First-principles data

Formula  Space group  Case  measured  Theory  Remark  Result
PbSeO₃  No. 11  -  -  DFT (r2SCAN)  -  theoretical band gap volume deformation potential -1.66 eV; theoretical rate of change of the minimum vertical gap with the natural logarithm of volume -1.66 eV
Mg₂HfRh₃  No. 123  -  -  DFT (r2SCAN)  -  partial DOS of Hf 5d states at EF per eV and Hf atom 0.28; partial DOS of Rh 4d states at EF per eV and Rh atom 0.32
Tl3AsSe3  R3m  -  volume = 28.50 Å³/atom (diffraction)  HSEsol  -  volume per atom 28 Å^3/atom
La₂Sc₂O  No. 123  -  -  DFT (r2SCAN)  -  elongation ratio of the Wulff shape 1.05; flatness of the minimum-surface-energy crystal shape 1; percentage of total facet area from the dominant form in the equilibrium morphology 29 %; area-averaged γ of the equilibrium crystal shape (ECS) 1.18 J m⁻²; ΔEf (5 nm particle) -1.060 eV atom⁻¹; sphericity Ψ of the equilibrium particle shape 0.95
RbNaLiAsCl₆  No. 146  -  -  AM05  doubtful: it includes the strain energy of another functional's geometry  ΔH_mix relative to RbLi₂AsCl₆ (R3̄) and RbNa₂AsCl₆ (R3̄) 4.906 meV/atom
Pt₂Ag₄Au₅  No. 12  -  -  DFT (r2SCAN)  -  resistivity × MFP, worst axis 14.9 ×10⁻¹⁶ Ω m²
TiAgSn  No. 194  -  -  r2SCAN+SOC  -  volume per atom 19 Å^3/atom
LaAuS2  R-3m  -  -  DFT (PBEsol)  -  lowest zone-center optical phonon frequency (negative if imaginary) 54.76 cm^-1; average high-frequency dielectric constant 5.732; long-wavelength index of refraction (isotropic average) 2.394; optical birefringence (extraordinary minus ordinary) 0.405
Mg₃In₄Sn₄  No. 12  -  -  DFT (r2SCAN)  -  average Bader charge of Mg 1.46 e; average Bader charge of In -0.21 e; average Bader charge of Sn -0.89 e
Y₂Ni₄Ga₃Si  No. 115  -  -  DFT (r2SCAN)  -  plasma energy ħω_p 4.53 eV; Fermi-surface rms average of vF 4.96 ×10⁵ m/s; ρ·λ 12.4 ×10⁻¹⁶ Ω m²; minimum plasma frequency 3.62 eV; highest plasma frequency ωp in any direction 4.92 eV; ρ × λ (best axis) 10.3 ×10⁻¹⁶ Ω m²
BiF₅  No. 87  F interstitial  -  r2SCAN+rVV10 with HSE06 band edges  -  acceptor level (0/-) above Ev 2.35 eV; acceptor level (0/-) below Ec 1.76 eV
CaAu2Al4Si  P4/nmm  -  -  DFT (r2SCAN)  -  CIE 1976 lightness 73; a* (CIELAB colour) -1; CIE b* -4; chroma C* 4
P-62m TaN(11-20) on P212121 As2O5(100)  -  -  -  r2SCAN+rVV10  -  shortest nearest-neighbor distance across the interface 1.96 Å
AgHfO(PO₄)  No. 15  T = 300 K  -  DFT (r2SCAN)  -  third-order force as a percentage of the second-order force for classical thermal displacements 15; coherence contribution to lattice thermal conductivity in percent 26
MoMnIr6  P4/mmm  -  -  DFT (r2SCAN)  -  shear modulus of elasticity 208 GPa; Young's modulus of elasticity 513 GPa; Poisson ratio (ν) 0.24; crystallographic density Dx 19 g/cm3; bulk modulus B 324 GPa; AU 0.37
Bi₆CdNb₃O₁₈  No. 1  -  -  DFT (r2SCAN)  -  ΔE_hull 24 meV/atom; cohesive energy per atom 4.94 eV atom⁻¹; crystallographic density Dx 7.97 g/cm3; heat of formation with spin-orbit effects included -1.799 eV atom⁻¹